DFT results

crystal	space group	method	remark	result	expt.
scheelite-type terbium orthotantalate	-	hybrid DFT (HSE06)	4f levels left out	computed band gap 6.1 eV	TbTaO4 (C2/c): band gap 4.0 eV (optical transmittance)
monoclinic Bi₄Zn₂Ba₃	#12	r2SCAN+rVV10	-	elastic constant (C46) 4.8 GPa	-